{"formula": "Pt2NiSn", "sg": "I4/mmm, no. 139", "xc": "DFT-HSE06", "size of the largest magnetic moment inside any nickel atomic sphere [μ_B]": 1.13}
{"formula": "Li2Fe4O3F8", "sg": "P-1, no. 2", "xc": "DFT-HSE06", "size of the largest magnetic moment inside any iron atomic sphere [μ_B]": 3.98, "size of the largest magnetic moment inside any fluorine atomic sphere [μ_B]": 0.13}
{"formula": "SRO (SrRuO3)", "sg": "P63mc, no. 186", "xc": "DFT-HSE06", "size of the largest magnetic moment inside any ruthenium atomic sphere [μ_B]": 0.83, "size of the largest magnetic moment inside any oxygen atomic sphere [μ_B]": 0.11, "observed": "SrRuO3 (Pnma): ordered moment = 1.4 μB (for Ru, neutron powder diffraction)"}
{"formula": "yttrium chromite (YCrO3)", "sg": "R-3c, no. 167", "xc": "DFT-HSE06", "size of the largest magnetic moment inside any chromium atomic sphere [μ_B]": 2.40, "observed": "YCrO3 (orthorhombic perovskite, Pnma): ordered moment = 2.45 μB (for Cr, 12 K, neutron powder diffraction)"}
{"formula": "olivine lithium iron phosphate", "xc": "DFT-HSE06", "size of the largest magnetic moment inside any iron atomic sphere [μ_B]": 3.46, "observed": "ordered moment = 4.09 μB (olivine, orthorhombic, for Fe, quoted from earlier work)"}
{"formula": "SrNiF4", "sg": "I4/mcm, no. 140", "xc": "DFT-HSE06", "size of the largest magnetic moment inside any nickel atomic sphere [μ_B]": 1.74}
{"formula": "Fe3(PO4)2·4H2O", "sg": "P21/c, no. 14", "xc": "DFT-HSE06", "size of the largest magnetic moment inside any iron atomic sphere [μ_B]": 3.48, "observed": "ordered moment = 4.6 μB (for Fe, neutron diffraction)"}
{"formula": "manganese metagermanate (MnGeO3)", "sg": "Pmma, no. 51", "xc": "DFT-HSE06", "size of the largest magnetic moment inside any manganese atomic sphere [μ_B]": 4.08, "observed": "MnGeO3 (orthorhombic, Pbca): ordered moment = 4.37 μB (for Mn, 1.1 K, Mn I site)"}